Computed values

[DFT (r2SCAN)] Ru2FeSi (space group P4/mmm, tetragonal): interband part of Im ε(ω) at a photon energy of 0.5 eV = 17, interband part of Im ε(ω) at a photon energy of 0.75 eV = 22, interband part of Im ε(ω) at a photon energy of 1 eV = 19, interband part of Im ε(ω) at a photon energy of 1.25 eV = 16, interband part of Im ε(ω) at a photon energy of 1.5 eV = 22, interband part of Im ε(ω) at a photon energy of 2 eV = 27
[DFT (r2SCAN)] La3RhO7 (space group Cmcm, orthorhombic): net magnetic moment μ = 0.2 Bohr magnetons per atom
[hybrid DFT (HSE06)] InGa2AlSb4 (space group C2/m, monoclinic): volume = 25 Å³/atom
[hybrid DFT (HSE06)] dinickel boride (space group I4/mcm, tetragonal), +2.4% uniaxial strain along [001]: lowest Γ-point phonon frequency excluding acoustic modes (imaginary reported as negative) = 104.7 cm-1
[SG4] HfWSi2C4 (space group P3m1): volume = 12 Å³/atom
[DFT (r2SCAN)] Mg2PdCu (space group P4/mmm, tetragonal): incompressibility = 90 GPa
[r2SCAN+U shifted to the HSE06 gap] Fr3UF7 (space group Cm, monoclinic): direct optical absorption onset E_onset at 1 μm⁻¹ = 6.39 eV, calculated onset energy in excess of the band gap Eg = 2.74 eV, direct optical absorption onset E_onset at 10 μm⁻¹ = 7.13 eV, optical absorption coefficient for vertical transitions at a wavelength of 589 nm = 0.00 per μm, photovoltaic efficiency limit of a 0.5 μm film from direct optical transitions = 0.0 %
[DFT (PBEsol)] V2CrMo3Mn6 (space group I4mm), at 4.5 GPa: volume = 12 Å³/atom
[DFT (r2SCAN)] AgNi3O2F6 (space group P-3m1, trigonal): mean Ni spin magnetic moment including the spin polarization it induces = 1 Bohr magnetons
[r2SCAN with HSE06 band edges] Co3InSnS2 (space group R-3m), N on S's site, in the growth that favours it most: formation energy for EF in the middle of the band gap = 1.85 eV
[PET-OMat-S (machine-learned potential)] Ca2CoZnO6 (space group C2/m): volume = 11 Å³/atom
[DFT (r2SCAN)] bixbyite scandium sesquioxide, Ga diffusing interstitially, +1 charge state: three-dimensional migration energy = 1.10 eV
[DFT (PBEsol)] Cs2Zn2BiP (space group P-6m2): E_f = -0.3 eV atom⁻¹
[DFT (r2SCAN)] Pd3GeSe5 (space group R3, rhombohedral): E_f = -0.3 eV atom⁻¹
[r2SCAN+rVV10] C95H5 glass (ρ = 2.440 g/cm³) (remark: a learned potential made the glass): system pressure = 4.9 GPa
[r2SCAN+U] NiTi2O2(PO4)2 (space group P21/c, monoclinic): mean Ni spin magnetic moment including the spin polarization it induces = 2 Bohr magnetons
[DFT (r2SCAN)] MnAuSe2 (space group P63/mmc, hexagonal), elements: metals: minimum site-exchange energy of two unlike atoms = 1.09 eV
[r2SCAN+U] SrLa3Mn3CrO12 (space group R3), at 300 K: phonon frequency at which cumulative κ_lat reaches 50% of the total = 84 cm-1, phonon frequency at which cumulative κ_lat reaches 90% of the total = 372 cm-1
[r2SCAN+rVV10] C11H11N3O3 (space group P21, monoclinic): ΔE(VB1–VB2) = 0.01 eV
[DFT (r2SCAN)] Y4BSeS2 (space group I-4m2, tetragonal): mean interband ε″ (800–2500 nm) = 12
[DFT (r2SCAN)] cubic CdMn7O12: largest local moment = 3.36 Bohr magnetons, Fermi-level spin polarization magnitude = 100 %
[mBJ] magnesium carbonate (space group P321, trigonal), +2% uniaxial strain along [0001]: calculated smallest valence-to-conduction band gap at the same k-point = 7.563 eV
[DFT (r2SCAN)] scheelite-type lead tungsten oxide (space group I41/a, tetragonal): bandgap pressure coefficient αP = -64.2 meV/GPa, calculated V(dE_g/dV) = 4.87 eV, calculated V(∂Eg^dir/∂V) = 4.21 eV, B = 75.9 GPa; vs expt.: pressure slope of the gap -62 meV/GPa (at room temperature, by optical absorption, on a single crystal), bulk modulus 67 GPa
[DFT (LDA)] CaPtZnAl2 (space group I4mm), (100) surface, 10.3 Å film (remark: doubtful: it includes the strain energy of another functional's geometry): surface formation energy = 1.5 J/m^2